{"compound": "orthorhombic BaS3 (barium trisulfide)", "space_group": "P2_12_12", "experiment": "BaS3 (P-421m): band gap 2.51 eV (nanostructure, diffuse reflectance)", "method": "r²SCAN", "r2SCAN gap without SOC [eV]": 1.27}
{"compound": "monoclinic CuAuBr4 (copper gold bromide)", "space_group": "C2/c", "method": "r²SCAN", "r2SCAN gap without SOC [eV]": 0.09}
{"compound": "ZnGa2Te2Se2", "space_group": "C2", "method": "r²SCAN", "r2SCAN gap without SOC [eV]": 1.29}
{"compound": "monoclinic BaSr5O6 (barium strontium oxide)", "space_group": "C2/m", "method": "r²SCAN", "r2SCAN gap without SOC [eV]": 3.44}
{"compound": "orthorhombic Ca2GeSe3", "space_group": "Immm", "method": "r²SCAN", "r2SCAN gap without SOC [eV]": 1.57}
{"compound": "orthorhombic LuY7O12 (lutetium yttrium oxide)", "space_group": "I2_12_12_1", "method": "r²SCAN", "r2SCAN gap without SOC [eV]": 4.54}
{"compound": "monoclinic C17H13N3OS", "space_group": "P2_1/m", "method": "r²SCAN", "r2SCAN gap without SOC [eV]": 2.03}
{"compound": "Ag2CdF4", "space_group": "Cmmm", "method": "r²SCAN", "r2SCAN gap without SOC [eV]": 0.92}
{"compound": "monoclinic C14H18N4", "space_group": "Pc", "method": "r²SCAN", "r2SCAN gap without SOC [eV]": 2.86}